Computed values

r2SCAN predicts that RaPbSeO₆ in P312 has a total (electronic + ionic) dielectric constant of 12.7.
In the lab, SnS (orthorhombic, distorted NaCl, Pnma) shows a static permittivity of 32. r2SCAN and r2SCAN+rVV10 gives stannous sulfide in P1̄ a total (electronic + ionic) dielectric constant of 53.4.
r2SCAN and r2SCAN+rVV10 gives Hg(IO3)2 in P21 a total (electronic + ionic) dielectric constant of 13.9.
Experiment gives Ba2ZnWO6 (Fm-3m) a static permittivity of 29.1 (ceramic, at 6.8 GHz, sintered at 1330 C). PBEsol gives Ba2ZnWO6 in Fm-3m a total (electronic + ionic) dielectric constant of 33.0.
r2SCAN gives Li₂SrSnS₄ in I4̄2m a total (electronic + ionic) dielectric constant of 9.9.
r2SCAN and r2SCAN+rVV10 gives dipotassium pentasulfide in P2₁2₁2₁ a total (electronic + ionic) dielectric constant of 6.9.
PBEsol gives NaInPbO4 in I-4 (remark: doubtful) a total (electronic + ionic) dielectric constant of 8.4.
PBEsol predicts that K₂TeBr₄I₂ in I4/m has a total (electronic + ionic) dielectric constant of 10.0.
As measured, Ba5Nb4O15 (P-3m1) has a static permittivity of 42 (powder, microwave dielectric resonator). HSE06 predicts that hexagonal perovskite Ba₅Nb₄O₁₅ has a total (electronic + ionic) dielectric constant of 104.1.
PBEsol predicts that CsPN₂ in Fd3̄m has a total (electronic + ionic) dielectric constant of 14.2.
r2SCAN and HSE06 predicts that KCoAu3(CN)6 in P312 has a total (electronic + ionic) dielectric constant of 4.5.
r2SCAN predicts that SrCaF4 in I41/amd has a total (electronic + ionic) dielectric constant of 7.2.
B3LYP predicts that CuAu-ordered InGaP₂ has a total (electronic + ionic) dielectric constant of 12.5.
Experiment gives unstrained MgTe (β, wurtzite, P63mc) a static permittivity of 6.1. PBEsol predicts that MgTe in F-43m (+6.75% shear strain between [001] and [110]) has a total (electronic + ionic) dielectric constant of 8.0.
r2SCANh gives magnesium zirconium trioxide in R3c a total (electronic + ionic) dielectric constant of 17.7.
r2SCAN gives CuCNS in P6₃mc (+1% isotropic strain within the (101̄0) plane) a total (electronic + ionic) dielectric constant of 5.3.
r2SCAN gives CaCuSeF in P4/nmm a total (electronic + ionic) dielectric constant of 13.8.
r2SCAN predicts that Na₃Al(HPO₄)(PO₄)(OH) in C2/m has a total (electronic + ionic) dielectric constant of 7.2.
r2SCAN and r2SCAN+rVV10 predicts that C₁₄H₈Ag₂N₈ in P1̄ has a total (electronic + ionic) dielectric constant of 5.3.
SG4 predicts that FrScTe₂ in P6₃/mmc (remark: doubtful) has a total (electronic + ionic) dielectric constant of 16.8.
r2SCAN predicts that CsLiF₂ in C2/c has a total (electronic + ionic) dielectric constant of 7.9.
r2SCAN predicts that Ag2SnGeCl6 in R3 has a total (electronic + ionic) dielectric constant of 7.6.
Experimentally, unstrained SnO2 (P42/mnm) has a static permittivity of 9 (ceramic). PBEsol gives columbite-type tin(IV) oxide (+3.6% [010]/[100] shear strain) (remark: doubtful) a total (electronic + ionic) dielectric constant of 13.2.
PBEsol gives Ca₂MgSe₃ in P3̄m1 (same cell size and shape as Ca₂MgS₃) a total (electronic + ionic) dielectric constant of 11.0.